Simulation summary

Ti₆C₃O₂(110) surface (space group C2/m, no. 12), thickness t = 13.0 Å
functional: DFT-r2SCAN
mean nearest-neighbour distance: 2.042 Å
film thickness measured between the outermost atomic centers: 12.02 Å
minimum interatomic distance: 1.942 Å

Th2Zn17-type Sm2Fe15Al2 (space group R-3m)
functional: DFT-r2SCAN
samarium 5d density of states at the Fermi energy per eV per samarium atom: 0.50
iron 3d density of states at the Fermi energy per eV per iron atom: 0.60
aluminum 3p density of states at the Fermi energy per eV per aluminum atom: 0.28

CaHfSb₂ (space group R3m, no. 160)
functional: r2SCAN+rVV10
Fermi-level density of states: 0.23 per eV per atom

NdB3O6 (space group C2/c), interstitial Nd
functional: r2SCAN with HSE06 band edges
number of unpaired electrons outside 4f shells in charge state +3: 0.00
number of unpaired electrons outside 4f shells in charge state +2: 1
number of unpaired electrons outside 4f shells in charge state 0: 1
number of unpaired electrons outside 4f shells in charge state -2: 1

Cu₃Au₂Sn (space group C2/m, no. 12)
functional: DFT-r2SCAN
calculated band gap Eg: 0.00 eV

SrSnO₃/BaTiO₃, coherently strained to (001)-oriented BaTiO₃
functional: a dielectric-dependent hybrid + SOC
valence-band offset (SrSnO₃ minus BaTiO₃): -0.978 eV
calculated band gap of SrSnO₃: 4.503 eV
calculated band gap of BaTiO₃: 3.187 eV

G-phase Ti₆Co₁₆Si₇
functional: DFT-r2SCAN
normalized volume derivative of the magnetic moment, (V/M)(dM/dV): 3.00
bulk modulus B: 196 GPa

ZnSc₂Zr (space group P4/mmm, no. 123)
functional: DFT-HSE06
average DOS within approximately ±0.2 eV of the Fermi level: 0.701 states/eV per atom
mean Fermi velocity ⟨vF⟩: 2.823 10⁵ m/s

amorphous zinc tin indium oxide (Zn₀.₃₈Sn₀.₃₇In₀.₂₅O₁.₄₉₅)
functional: r2SCAN+rVV10
remark: a learned potential made the glass
κ_min (Cahill-Pohl, 300 K): 0.93 W m⁻¹ K⁻¹
Cahill-Pohl lower limit to the thermal conductivity at high T: 1.0 W m⁻¹ K⁻¹
longitudinal sound speed cL: 5.05 km/s
shear sound velocity: 2.54 km/s

ZrCuZnSn (space group Pmmm)
functional: DFT-r2SCAN
Fermi-level density of states: 0.33 per eV per atom

CoSb₂O₄(210) surface (space group P4₂/m, no. 84), outermost layer 2 O (out of SbO₂), subsurface Sb (out of SbO₂), Sb (out of SbO₂), O, O (out of SbO₂) and 2 Co and, on the other side, outermost layer SbO₂, subsurface SbO₂, SbO (out of SbO₂), O, Co₂Sb₂, O, O, 2 O (out of SbO₂), 2 O (out of SbO₂), Sb (out of SbO₂) and 2 Co
functional: r2SCAN+U
γ_avg: 0.40 J m-2
filled surface-state position with respect to the VB maximum: 0.71 eV
mean direction-averaged surface stress (tensile positive): 0.2 N/m

YK₂BiSeS₃ (space group Pm, no. 6)
functional: HLE17
CBM effective mass: 0.53 mₑ

NiGa (space group P6/mmm)
functional: DFT-r2SCAN
enthalpy of formation: -0.40 eV atom⁻¹
measured: NiGa (Pm-3m): formation enthalpy = -89.81 kJ/mol (powder, 298 K, direct synthesis calorimetry)

SrPtRuO₆ (space group P312, no. 149)
functional: DFT-r2SCAN
vibrational Helmholtz free energy at 50 K: 63 meV per atom
vibrational Helmholtz free energy at 100 K: 61 meV per atom
vibrational Helmholtz free energy at 200 K: 51 meV per atom
vibrational Helmholtz free energy at 298 K: 33 meV per atom
vibrational Helmholtz free energy at 600 K: -59 meV per atom
vibrational Helmholtz free energy at 1000 K: -237 meV per atom

Li2O (space group Pnma), -0.8% uniaxial strain along [100]
functional: DFT-r2SCAN
energy difference ΔE with respect to the unstrained lattice: 0.475 meV per atom
σ_uniaxial (tensile > 0): -1.618 GPa

GaO₂H(100)/Bi₂Te₂S(0001) heterojunction
functional: r2SCAN+rVV10 with HSE06 band edges
valence-band offset (GaO₂H minus Bi₂Te₂S): -3.44 eV
conduction-band offset (GaO₂H minus Bi₂Te₂S): 1.85 eV

Fd-3m Ge(110) on F-43m CdS(110)
functional: r2SCAN+rVV10 with dielectric-dependent hybrid r2SCAN band edges
valence-band offset (Ge minus CdS): 2.07 eV
measured: the interface of Ge with CdS: valence band offset = 1.73 eV (Ge's edge is the higher)

V2CoPd9 (space group P4/mmm)
functional: DFT-r2SCAN
number of electrons in occupied 3d states per V atom: 3.7
occupied V 3d band center relative to the Fermi level: -2.02 eV
number of electrons in occupied 3d states per Co atom: 7.5
occupied Co 3d band center relative to the Fermi level: -2.55 eV
number of electrons in occupied 4d states per Pd atom: 9.3
occupied Pd 4d band center relative to the Fermi level: -3.02 eV

Ga3AsTe3 (space group Pmn21)
functional: r2SCAN+rVV10 shifted to the HSE06 gap
calculated absorption onset energy minus bandgap: 0.51 eV
energy at which direct absorption first reaches 10 per micrometre: 2.27 eV
α_dir(589 nm): 4.8 per μm
maximum theoretical PV efficiency for a 0.5-micrometer-thick absorber (direct absorption only): 17.7 %

Y₄PdPt₃ (space group Pmm2, no. 25)
functional: DFT-r2SCAN
reflectance at a wavelength of 450 nm: 48 %
reflectance at a wavelength of 550 nm: 45 %
reflectance at a wavelength of 633 nm: 46 %
reflectance at a wavelength of 650 nm: 48 %

TlPaNpO₆ (space group Imma, no. 74)
functional: r2SCAN shifted to the HSE06 gap
energy at which direct absorption first reaches 1 per micrometre: 4.36 eV
calculated absorption onset energy minus bandgap: 0.65 eV
energy at which direct absorption first reaches 10 per micrometre: 4.43 eV
α_dir(589 nm): 0.00 per μm
maximum theoretical PV efficiency for a 0.5-micrometer-thick absorber (direct absorption only): 0.0 %

BaGe₆N₈ (space group Imm2, no. 44)
functional: DFT-r2SCAN
bulk/shear modulus ratio: 1.65
longitudinal elastic wave velocity (vl): 6.57 km/s
transverse sound velocity: 3.80 km/s
vm: 4.22 km/s
θD: 523 K
glass limit of κ_lat: 1.4 W m⁻¹ K⁻¹

RaGa₂Br₆ (space group R3, no. 146)
functional: r2SCAN+rVV10 shifted to the HSE06 gap
zero-frequency electronic refractive index: 1.86
clamped-ion dielectric permittivity ε(∞): 3.46
real part of the complex refractive index at 589 nm: 1.91
long-wavelength Δn: 0.015
birefringence at a wavelength of 589 nm: 0.002
Abbe's number: 23

CuAlBr4 (space group P-42c)
functional: r2SCAN+rVV10
largest phonon frequency in the Brillouin zone: 415 cm-1
highest zone-centre LO frequency: 414 cm-1
mean vibrational frequency: 148 cm-1
equivalent Debye temperature for the first phonon frequency moment: 284 K
widest gap in the phonon density of states: 164 cm-1
ZPE: 27.5 meV per atom